| compound | space group | case | observed | theory | volume per atom [Å³ per atom] |
|---|---|---|---|---|---|
| BaCaGe | Pnma | - | - | r²SCAN | 33.3 |
| AgBiOS | Pmn21 | - | - | HSE06 | 18.2 |
| TiMoC₂ | R-3m | - | - | r²SCAN | 10.2 |
| NbS2Br2 | C2/m | - | - | r²SCAN | 25.9 |
| NbAg₂ | I4/mmm | P = 9 GPa | - | optB88-vdW | 16.6 |
| MgCuGe | P4/nmm | - | - | PBE | 16.8 |
| Rh₂Pt₇B | P6₃/mmc | - | - | r²SCAN | 14.2 |
| Ca₂SrTi₃O₉ | Cmmm | P = 4 GPa | - | r²SCAN | 11.4 |
| BaLaFe₇Co | P-3m1 | - | - | r²SCAN | 19.0 |
| NaCu₂S₂ | R3m | - | - | r²SCAN | 17.3 |
| RbYO₂ | R-3m | - | - | r2SCAN+rVV10 | 16.9 |
| rock-salt NaF | Fm-3m | - | volume = 12.49 Å³/atom (341 K, diffraction) | PET-OMAD-S (machine-learned potential) | 12.6 |
| zinc-blende GaAs | F-43m | - | volume = 22.59 Å³/atom (diffraction) | PBEsol | 22.7 |
| BaCa₂Sb₂ | P-3m1 | - | - | r²SCAN | 39.1 |
| TiNbN | P3m1 | - | - | r²SCAN | 13.0 |
| PbO | Cmce | - | PbO (P4/nmm): volume = 19.63 Å³/atom (78 K, diffraction) | r2SCAN+rVV10 | 22.0 |